First-principles data

rhombohedral SrMg2Ni9 (space group R-3m) was studied in DFT-r2SCAN, where its V/N equals 13.4 Å³/atom.
Cs2CdGe3S8 (space group P212121) was studied in PBE+D3, where its V/N equals 28.1 Å³/atom. As measured, it has a volume of 28.32 Å³/atom (293 K, diffraction).